We ran hybrid DFT (HSE06) on TlScS2 [P63/mmc] and found that its computed VBM–CBM gap is 1.44 eV. Experiment gives it a band gap of 1.51 eV (optical). We ran DFT (PBEsol) on NbAu7 [Im-3m, No. 229] and found that its elastic stiffness c11 is 172.8 GPa, its elastic stiffness c12 is 180.8 GPa, its elastic stiffness c44 is 35.52 GPa and its highest phonon frequency at q = 0 for the cell used in the calculation is 171.0 cm^-1. When calcium squarate (CaC4O4) [C2/c, No. 15] is calculated with DFT (r2SCAN), the net magnetization is 0.00 Bohr magnetons per atom. When face-centered cubic elemental silver is calculated with DFT (PBEsol), the unit-cell parameter a is 4.053 angstrom, the crystallographic density Dx is 10.76 g/cc, the mean NN distance is 2.866 angstrom and the average bond length from Ag to its 12 closest atoms is 2.866 angstrom. As measured, it has a = 4.085 Å (fcc) and a density of 10.49 g/cm³ (at STP). When HfAu2Al [Fm-3m, No. 225] is calculated with PET-OMAD-S (machine-learned potential), the isotropic aggregate VP is 3.483 km/s, the polycrystalline transverse sound velocity is 1.202 km/s and the θD^el is 156.9 K. When FeB2O4 [C2221, No. 20] is calculated with r2SCAN+U, the crystallographic density Dx is 3.91 g/cc and the energy relative to competing phases is 55 meV/atom. We ran DFT (r2SCAN) on VZn [P4/mmm, No. 123] and found that its crystallographic density Dx is 6.71 g/cc, its energy relative to competing phases is 100 meV/atom, its cohesion energy is 3.06 eV atom⁻¹ and its DOS at EF is 0.44 per eV per atom. When Rb3AuPb4 [Imm2] is calculated with hybrid DFT (HSE06), the computed smallest direct gap is 0.50 eV. When L12 Mn3Pt is calculated with DFT (PBE), the net magnetization is 0.36 Bohr magnetons per atom. We ran DFT (r2SCAN) on PaIr3B2 [P6/mmm, No. 191] (remark: the magnetic order is undecided) and found that its maximum on-site magnetic moment is 0.78 Bohr magnetons, its net magnetization is 0.13 T, its absolute value of the spin polarization at EF is 12 % and its energy of the lowest non-ferromagnetic order relative to the ferromagnetic state is -3 meV per magnetic atom. When D022 TaGa3 is calculated with MACE-MPA-0 (machine-learned potential), the V/N is 15.7 Å³/atom. Experimentally, it has a volume of 16.05 Å³/atom (diffraction). We ran r2SCAN+rVV10 on RbK2PdF5 [Pnma, No. 62] and found that its net magnetization is 0.00 Bohr magnetons per atom. We ran rVV10 on PdRuGe [F-43m, No. 216] and found that its V/N is 16.8 Å³/atom. We ran r2SCAN+rVV10 on elpasolite Cs2NaGdBr6 (remark: the magnetic order is undecided) and found that its net magnetization is 0.70 Bohr magnetons per atom. We ran optB86b-vdW on delta-Pd2Al3 and found that its crystallographic density Dx is 6.09 g/cc and its DOS at EF is 0.243 per eV per atom. Measurements on Pd2Al3 (P-3m1) find a density of 6.132 g/cm³ (X-ray). We ran r2SCAN+rVV10 on RbBrF2 [C2/m, No. 12] and found that its computed smallest direct gap is 3.81 eV. We ran PET-OMat-S+D3(BJ) (machine-learned potential) on a sheet of Sn2AsPCl2 [Pm] (2 layers) and found that its energy of cleavage is 0.31 J/m². When a sheet of GaSe (two layers, turned 180°, Se over Se) is calculated with rev-vdW-DF2, the interlayer binding energy of the bilayer is 0.159 J/m². We ran MEAM (force field) on CsCl-type MgY (uniaxial [110] strain of +2.4%, laterally clamped) and found that its lowest zone-center optical phonon frequency (negative if imaginary) is 144.8 cm^-1. We ran HSE06@PBE on the (010) face of Ga2AlN3 [Imm2, No. 44] (14.3 Å thin film) and found that its surface ionization potential (IP) is 6.78 eV. We ran GW (G₀W₀@r2SCAN) on KNaAl2S4 [P21, No. 4] (start: r²SCAN) and found that its computed VBM–CBM gap is 5.60 eV. When Cs2CdHgBr6 [Fm-3m, No. 225] is calculated with hybrid DFT (HSE06), the computed VBM–CBM gap is 0.65 eV. We ran DFT (PBE) on MnRhIrSi [R-3m, No. 166] and found that its crystallographic density Dx is 11.62 g/cc, its energy relative to competing phases is 121 meV/atom, its cohesion energy is 5.84 eV atom⁻¹ and its DOS at EF is 0.69 per eV per atom. When KAlSi [F-43m, No. 216] is calculated with PBEsol+D3(BJ), the formation energy per atom is 0.33 eV atom⁻¹. When Zr2IrAl3 [R-3m] is calculated with DFT (r2SCAN), the crystallographic density Dx is 7.41 g/cc, the cohesion energy is 5.71 eV atom⁻¹ and the DOS at EF is 0.51 per eV per atom. We ran DFT (r2SCAN) on MnCoNiSb [F-43m, No. 216] and found that its crystallographic density Dx is 8.79 g/cc, its energy relative to competing phases is 171 meV/atom, its cohesion energy is 3.90 eV atom⁻¹ and its DOS at EF is 0.58 per eV per atom. When RbK2F7 [C2/m, No. 12] is calculated with r2SCAN+rVV10, the crystallographic density Dx is 3.14 g/cc and the cohesion energy is 2.75 eV atom⁻¹. We ran r2SCAN+rVV10 on LiBiCl4 [P-1, No. 2] and found that its V/N is 24.0 Å³/atom. When Rb2NaGdF6 [I4/m, No. 87] is calculated with r2SCAN+rVV10, the formation energy per atom is -3.56 eV atom⁻¹. We ran hybrid DFT (HSE06) on CsSiI3 [R3m, No. 160] and found that its computed smallest direct gap is 0.67 eV. When PaScOs2 [Fm-3m, No. 225] is calculated with DFT (r2SCAN), the formation energy per atom is -0.37 eV atom⁻¹. When spinel NFO is calculated with r2SCAN+U, the crystallographic density Dx is 5.16 g/cc and the energy relative to competing phases is 126 meV/atom. Measurements on it find a density of 5.35 g/cm³ (trevorite).